1. La1 O12 Y7 (C2/c, #15): r2SCAN isochoric molar heat capacity at 50 K 52 J/(mol K), isochoric molar heat capacity at 100 K 166 J/(mol K), isochoric molar heat capacity at 200 K 332 J/(mol K), isochoric molar heat capacity at 298 K 406 J/(mol K), isochoric molar heat capacity at 600 K 472 J/(mol K), isochoric molar heat capacity at 1000 K 490 J/(mol K)
2. F9 Ir2 Ni1 (P321, #150): r2SCAN+U isochoric molar heat capacity at 50 K 50 J/(mol K), isochoric molar heat capacity at 100 K 122 J/(mol K), isochoric molar heat capacity at 200 K 208 J/(mol K), isochoric molar heat capacity at 298 K 247 J/(mol K), isochoric molar heat capacity at 600 K 283 J/(mol K), isochoric molar heat capacity at 1000 K 294 J/(mol K)
3. C2H6MnO6P2 (P-1, #2): r2SCAN+rVV10 isochoric molar heat capacity at 50 K 32 J/(mol K), isochoric molar heat capacity at 100 K 82 J/(mol K), isochoric molar heat capacity at 200 K 150 J/(mol K), isochoric molar heat capacity at 298 K 199 J/(mol K), isochoric molar heat capacity at 600 K 296 J/(mol K), isochoric molar heat capacity at 1000 K 352 J/(mol K)
4. kesterite-type CZTS (Cu2ZnSnS4): r2SCAN isochoric molar heat capacity at 50 K 56.0 J/(mol K), isochoric molar heat capacity at 100 K 110.4 J/(mol K), isochoric molar heat capacity at 200 K 164.0 J/(mol K), isochoric molar heat capacity at 298 K 181.6 J/(mol K), isochoric molar heat capacity at 600 K 195.2 J/(mol K), isochoric molar heat capacity at 1000 K 197.6 J/(mol K) [lab value: heat capacity 190 J/(mol K) (polycrystal, 295 K, relaxation calorimetry)]
5. BaZn(BO3)F (P-6): r2SCAN isochoric molar heat capacity at 50 K 32.9 J/(mol K), isochoric molar heat capacity at 100 K 70.0 J/(mol K), isochoric molar heat capacity at 200 K 107.8 J/(mol K), isochoric molar heat capacity at 298 K 127.4 J/(mol K), isochoric molar heat capacity at 600 K 155.4 J/(mol K), isochoric molar heat capacity at 1000 K 166.6 J/(mol K)
6. Sb1 Sc1 Se3 (P21/m, #11): r2SCAN+rVV10 isochoric molar heat capacity at 50 K 46.0 J/(mol K), isochoric molar heat capacity at 100 K 88.5 J/(mol K), isochoric molar heat capacity at 200 K 113.5 J/(mol K), isochoric molar heat capacity at 298 K 119.5 J/(mol K), isochoric molar heat capacity at 600 K 123.5 J/(mol K), isochoric molar heat capacity at 1000 K 124.0 J/(mol K)
7. B3 Ba4 N6 Na1 (Im-3m, #229): r2SCAN isochoric molar heat capacity at 50 K 81 J/(mol K), isochoric molar heat capacity at 100 K 162 J/(mol K), isochoric molar heat capacity at 200 K 232 J/(mol K), isochoric molar heat capacity at 298 K 266 J/(mol K), isochoric molar heat capacity at 600 K 311 J/(mol K), isochoric molar heat capacity at 1000 K 332 J/(mol K)
8. C8H4CuN2O4 (Pnma, #62): r2SCAN+rVV10 isochoric molar heat capacity at 50 K 46 J/(mol K), isochoric molar heat capacity at 100 K 97 J/(mol K), isochoric molar heat capacity at 200 K 162 J/(mol K), isochoric molar heat capacity at 298 K 215 J/(mol K), isochoric molar heat capacity at 600 K 329 J/(mol K), isochoric molar heat capacity at 1000 K 395 J/(mol K)